Simulation summary

Crystal & Symmetry & System & Method & Mean atomic volume [A^3/atom] & experiment \\
\hline
strontium silicide (Sr$_{3}$Si$_{5}$) & #189 & - & DFT (PBE) & 25.5 & - \\
VTi$_{2}$CN$_{2}$ & #107 & - & DFT (PBEsol) & 9.2 & - \\
CuPbBS$_{3}$ & #198 & - & r2SCAN+rVV10 & 21.9 & - \\
rubidium nickel palladium fluoride (Rb$_{2}$NiPdF$_{6}$) & #160 & - & r2SCAN+U & 15.8 & - \\
rubidium bismuth oxide (RbBiO$_{2}$) & #15 & spin-unpolarized & r2SCAN meta-GGA & 21.4 & - \\
praseodymium iron silicide (PrFeSi$_{2}$) & #63 & - & DFT (PBE) & 17.7 & volume = 17.55 Å³/atom (diffraction) \\
BiCuCr2O6 & Imm2 & - & r2SCAN meta-GGA & 10.5 & - \\
Pd3Be & I-42m & - & r2SCAN meta-GGA & 13.1 & - \\
Mg$_{2}$CaSbAs & #156 & (1+1) SL & PET-OMAD-S (machine-learned potential) & 25.3 & - \\
Na$_{2}$RbB$_{3}$O$_{6}$ & #9 & - & r2SCAN meta-GGA & 13.1 & - \\
wurtzite GeC & - & under 1.5 GPa pressure & DFT (PBEsol) & 11.9 & - \\
gallium rhodium oxide (GaRhO$_{3}$) & #33 & - & r2SCAN meta-GGA & 9.8 & - \\
yttrium titanium germanide (YTi$_{3}$Ge) & #139 & - & optB86b-vdW & 19.2 & - \\
YGa & Pnma & - & r2SCAN meta-GGA & 23.8 & YGa (Cmcm): volume = 23.79 Å³/atom (diffraction) \\
CaIn4I2Br4 & P4/mnc & - & r2SCAN+rVV10 & 33.5 & - \\
SmPdTl intermetallic & #189 & - & r2SCAN meta-GGA & 22.9 & volume = 22.42 Å³/atom (diffraction) \\